| Formula | Space group | System | Functional | Remark | Highest zone-center phonon [cm⁻¹] | measured |
|---|---|---|---|---|---|---|
| trigonal AgZnAlF6 | P-31c | - | r²SCAN | without LO-TO splitting | 649 | - |
| monoclinic Sn3GeO4 | Pm | - | rVV10 | without LO-TO splitting | 577 | - |
| tetragonal Mg2CuAlSe4 | I-42m | (100) biaxial strain, ε = -1.5% | GGA-PBEsol | without LO-TO splitting | 349 | - |
| orthorhombic cesium peroxide | Cmce | uniaxially strained by +1.5% along [010] | GAM | without LO-TO splitting | 754 | unstrained CsO (Immm): highest zone-centre phonon 742.5 cm⁻¹ (powder, Raman) |
| orthorhombic Y2Pd4SnSi3 | Amm2 | at the lattice parameters of Y2Mn4SnSi3 | PET-OMat-S (machine-learned potential) | without LO-TO splitting | 450 | - |
| MgTiZn | P4/nmm | - | N12 | without LO-TO splitting | 276 | - |
| half-Heusler TiRhBi | - | - | vdW-DF | without LO-TO splitting | 182 | - |
| Ca3In2Sn | Cmmm | - | PET-MAD-S 1.6 (machine-learned potential) | without LO-TO splitting | 195 | - |
| tetragonal PdCuZn2 | P4/mmm | - | PET-OMAD-S (machine-learned potential) | without LO-TO splitting | 223 | - |
| tetragonal Ga5N2As3 | I-4m2 | - | GGA-PBEsol | without LO-TO splitting | 479 | - |
| MgHg4Se2Te3 | R3m | - | MACE-MPA-0 (machine-learned potential) | without LO-TO splitting | 245 | - |
| monoclinic Pb4SnSe5 | C2/m | - | PET-MAD-S 1.6 (machine-learned potential) | without LO-TO splitting | 131 | Pb0.8Sn0.2Se (alloy, Fm-3m): highest zone-centre phonon 49 cm⁻¹ (film, 300 K, infrared reflectance) |